When SrMoO4 (I41/a) is measured, the C11 is 119 GPa (tetragonal, single crystal, 298 K), the C12 is 62 GPa (ultrasound velocities), the C13 is 44.4 GPa (tetragonal), the C33 is 104 GPa (tetragonal, single crystal, 298 K), the C44 is 34.9 GPa (tetragonal, single crystal, 298 K) and the C66 is 42 GPa (tetragonal, single crystal, 298 K). When scheelite-type strontium molybdate(VI) (No. 88) is calculated with r2SCAN, the elastic constant (C11) is 124 GPa, the elastic constant (C12) is 61.6 GPa, the elastic constant (C13) is 46.5 GPa, the elastic constant (C33) is 108 GPa, the elastic constant (C44) is 36.0 GPa and the elastic constant (C66) is 46.0 GPa.

When V2Pd6Au (C2/m) is calculated with r2SCAN, the elastic constant (C11) is 263 GPa, the elastic constant (C12) is 142 GPa, the elastic constant (C13) is 116 GPa, the elastic constant (C22) is 220 GPa, the elastic constant (C23) is 152 GPa and the elastic constant (C33) is 254 GPa.

We ran r2SCAN on monoclinic YRuSi<sub>2</sub> (No. 11) and found that its elastic constant (C46) is -4.9 GPa.

When hexagonal Ca<sub>3</sub>ZnAl<sub>3</sub>Si<sub>2</sub> (No. 189) is calculated with r2SCAN, the elastic constant (C11) is 111 GPa, the elastic constant (C12) is 41.4 GPa, the elastic constant (C13) is 36.3 GPa, the elastic constant (C33) is 126 GPa and the elastic constant (C44) is 60.2 GPa.

When monoclinic lithium titanium pyrophosphate (LiTiP<sub>2</sub>O<sub>7</sub>) (No. 4) is calculated with r2SCAN+U and HSE06, the elastic constant (C11) is 141 GPa, the elastic constant (C12) is 47.6 GPa, the elastic constant (C13) is 46.9 GPa, the elastic constant (C22) is 118 GPa, the elastic constant (C23) is 58.6 GPa and the elastic constant (C33) is 123 GPa.

We ran r2SCAN on Sc4NiZn2Ga (R-3m) and found that its elastic constant (C11) is 164 GPa, its elastic constant (C12) is 62.8 GPa, its elastic constant (C13) is 45.9 GPa, its elastic constant (C33) is 179 GPa, its elastic constant (C44) is 46.6 GPa and its elastic constant (C14) is -17.5 GPa.

We ran r2SCAN+rVV10 and r2SCAN on orthorhombic Sr<sub>2</sub>CdAs<sub>2</sub> (No. 36) and found that its elastic constant (C11) is 103 GPa, its elastic constant (C12) is 31.0 GPa, its elastic constant (C13) is 28.1 GPa, its elastic constant (C22) is 77.0 GPa, its elastic constant (C23) is 31.0 GPa and its elastic constant (C33) is 56.2 GPa.

When triclinic C<sub>16</sub>H<sub>16</sub>N<sub>2</sub>O<sub>10</sub>Zn (No. 1) is calculated with r2SCAN+rVV10, the elastic constant (C11) is 35.1 GPa, the elastic constant (C12) is 27.9 GPa, the elastic constant (C13) is 22.4 GPa, the elastic constant (C22) is 68.9 GPa, the elastic constant (C23) is 20.3 GPa and the elastic constant (C33) is 32.8 GPa.

When monoclinic gallium sesquitelluride (Ga<sub>2</sub>Te<sub>3</sub>) (No. 9) is calculated with r2SCAN+rVV10, the elastic constant (C44) is 17.1 GPa, the elastic constant (C55) is 17.9 GPa, the elastic constant (C66) is 22.5 GPa, the elastic constant (C15) is 6.8 GPa, the elastic constant (C25) is -6.8 GPa and the elastic constant (C35) is -1.9 GPa.

We ran r2SCAN on tetragonal La<sub>2</sub>Cu<sub>2</sub>O<sub>5</sub> (No. 84) and found that its elastic constant (C11) is 219 GPa, its elastic constant (C12) is 100 GPa, its elastic constant (C13) is 80.7 GPa, its elastic constant (C33) is 304 GPa, its elastic constant (C44) is 36.8 GPa and its elastic constant (C66) is 64.5 GPa.

When LiGeSe2 (P-1) is calculated with r2SCAN, the elastic constant (C24) is -0.8 GPa, the elastic constant (C25) is -4.9 GPa, the elastic constant (C26) is -0.2 GPa, the elastic constant (C34) is -14.9 GPa, the elastic constant (C35) is 1.5 GPa and the elastic constant (C36) is -0.2 GPa.

When monoclinic NaScB<sub>2</sub>O<sub>5</sub> (No. 14) is calculated with r2SCAN, the elastic constant (C44) is 30.4 GPa, the elastic constant (C55) is 34.3 GPa, the elastic constant (C66) is 74.1 GPa, the elastic constant (C15) is 25.0 GPa, the elastic constant (C25) is 2.0 GPa and the elastic constant (C35) is 1.4 GPa.

We ran r2SCAN on CuTh2(PO4)3 (C2/c) and found that its elastic constant (C46) is -6.4 GPa.

When Sr2VO3(PO4) (Cm) is calculated with r2SCAN, the elastic constant (C11) is 153 GPa, the elastic constant (C12) is 44.0 GPa, the elastic constant (C13) is 54.3 GPa, the elastic constant (C22) is 97.2 GPa, the elastic constant (C23) is 59.7 GPa and the elastic constant (C33) is 91.4 GPa.

We ran r2SCAN on tetragonal Ru<sub>5</sub>ZnSi<sub>4</sub> (No. 123) and found that its elastic constant (C11) is 473 GPa, its elastic constant (C12) is 129 GPa, its elastic constant (C13) is 146 GPa, its elastic constant (C33) is 423 GPa, its elastic constant (C44) is 54.8 GPa and its elastic constant (C66) is 94.6 GPa.

When rhombohedral Ca<sub>3</sub>Pd<sub>2</sub>Zn<sub>7</sub> (No. 166) is calculated with r2SCAN, the elastic constant (C11) is 101 GPa, the elastic constant (C12) is 49.6 GPa, the elastic constant (C13) is 47.2 GPa, the elastic constant (C33) is 126 GPa, the elastic constant (C44) is 26.5 GPa and the elastic constant (C14) is 2.0 GPa.

We ran r2SCAN on hexagonal La<sub>3</sub>NiAlS<sub>7</sub> (No. 173) and found that its elastic constant (C11) is 107 GPa, its elastic constant (C12) is 35.0 GPa, its elastic constant (C13) is 48.9 GPa, its elastic constant (C33) is 62.5 GPa and its elastic constant (C44) is 35.6 GPa.

We ran r2SCAN+rVV10 on orthorhombic C<sub>7</sub>H<sub>6</sub>CuN<sub>4</sub> (No. 63) and found that its elastic constant (C11) is 80.5 GPa, its elastic constant (C12) is 22.6 GPa, its elastic constant (C13) is 27.7 GPa, its elastic constant (C22) is 21.7 GPa, its elastic constant (C23) is 19.2 GPa and its elastic constant (C33) is 42.2 GPa.

We ran r2SCAN+rVV10 on Cs2SiP2 (Ibam) and found that its elastic constant (C44) is 0.3 GPa, its elastic constant (C55) is 15.8 GPa and its elastic constant (C66) is 2.0 GPa.

When orthorhombic Ta<sub>3</sub>V<sub>2</sub>W<sub>3</sub> (No. 71) is calculated with r2SCAN, the elastic constant (C11) is 366 GPa, the elastic constant (C12) is 159 GPa, the elastic constant (C13) is 147 GPa, the elastic constant (C22) is 372 GPa, the elastic constant (C23) is 176 GPa and the elastic constant (C33) is 325 GPa.

We ran r2SCAN on PdPtCuZn (F-43m) and found that its elastic constant (C11) is 230 GPa, its elastic constant (C12) is 168 GPa and its elastic constant (C44) is 103 GPa.

We ran r2SCAN on CaAgVO4 (Pnma) and found that its elastic constant (C44) is 20.3 GPa, its elastic constant (C55) is 30.6 GPa and its elastic constant (C66) is 41.2 GPa.

When C25H24AgN8O3P (P1) is calculated with r2SCAN+rVV10, the elastic constant (C24) is 1.5 GPa, the elastic constant (C25) is 2.2 GPa, the elastic constant (C26) is 0.0 GPa, the elastic constant (C34) is 1.7 GPa, the elastic constant (C35) is 0.5 GPa and the elastic constant (C36) is -3.2 GPa.

We ran r2SCAN on monoclinic Co<sub>5</sub>Ga (No. 12) and found that its elastic constant (C44) is 66.2 GPa, its elastic constant (C55) is 71.4 GPa, its elastic constant (C66) is 92.2 GPa, its elastic constant (C15) is 52.0 GPa, its elastic constant (C25) is -49.6 GPa and its elastic constant (C35) is 1.1 GPa.

We ran r2SCAN on orthorhombic Ba<sub>8</sub>RhAu<sub>3</sub> (No. 21) and found that its elastic constant (C11) is 23.4 GPa, its elastic constant (C12) is 8.1 GPa, its elastic constant (C13) is 11.7 GPa, its elastic constant (C22) is 19.8 GPa, its elastic constant (C23) is 8.1 GPa and its elastic constant (C33) is 30.6 GPa.

When monoclinic Cu<sub>2</sub>ZrTeSe<sub>2</sub> (No. 12) is calculated with r2SCAN, the elastic constant (C44) is 18.3 GPa, the elastic constant (C55) is 19.0 GPa, the elastic constant (C66) is 20.2 GPa, the elastic constant (C15) is 14.6 GPa, the elastic constant (C25) is 6.0 GPa and the elastic constant (C35) is 6.6 GPa.

When orthorhombic Zr<sub>3</sub>PbO (No. 63) is calculated with r2SCAN, the elastic constant (C11) is 166 GPa, the elastic constant (C12) is 113 GPa, the elastic constant (C13) is 128 GPa, the elastic constant (C22) is 174 GPa, the elastic constant (C23) is 101 GPa and the elastic constant (C33) is 208 GPa.

When triclinic IrP<sub>3</sub>O<sub>9</sub> (No. 2) is calculated with r2SCAN, the elastic constant (C45) is 1.8 GPa, the elastic constant (C46) is -1.8 GPa and the elastic constant (C56) is -9.4 GPa.

When triclinic C<sub>16</sub>H<sub>10</sub>AgClN<sub>4</sub>O<sub>6</sub> (No. 2) is calculated with r2SCAN+rVV10, the elastic constant (C24) is -1.1 GPa, the elastic constant (C25) is 1.8 GPa, the elastic constant (C26) is -9.6 GPa, the elastic constant (C34) is -1.8 GPa, the elastic constant (C35) is 9.8 GPa and the elastic constant (C36) is -10.4 GPa.

When triclinic C<sub>6</sub>H<sub>8</sub>Cu<sub>2</sub>I<sub>2</sub>N<sub>2</sub> (No. 2) is calculated with r2SCAN+rVV10, the elastic constant (C24) is 4.1 GPa, the elastic constant (C25) is 2.2 GPa, the elastic constant (C26) is -1.0 GPa, the elastic constant (C34) is 2.1 GPa, the elastic constant (C35) is 10.8 GPa and the elastic constant (C36) is -0.2 GPa.

When tetragonal CoGaAlO<sub>4</sub> (No. 76) is calculated with r2SCAN+U and HSE06, the elastic constant (C11) is 371 GPa, the elastic constant (C12) is 117 GPa, the elastic constant (C13) is 166 GPa, the elastic constant (C33) is 296 GPa, the elastic constant (C44) is 128 GPa and the elastic constant (C66) is 76.9 GPa.

When monoclinic Zr<sub>5</sub>TaN<sub>6</sub> (No. 12) is calculated with r2SCAN, the elastic constant (C11) is 466 GPa, the elastic constant (C12) is 162 GPa, the elastic constant (C13) is 202 GPa, the elastic constant (C22) is 470 GPa, the elastic constant (C23) is 198 GPa and the elastic constant (C33) is 430 GPa.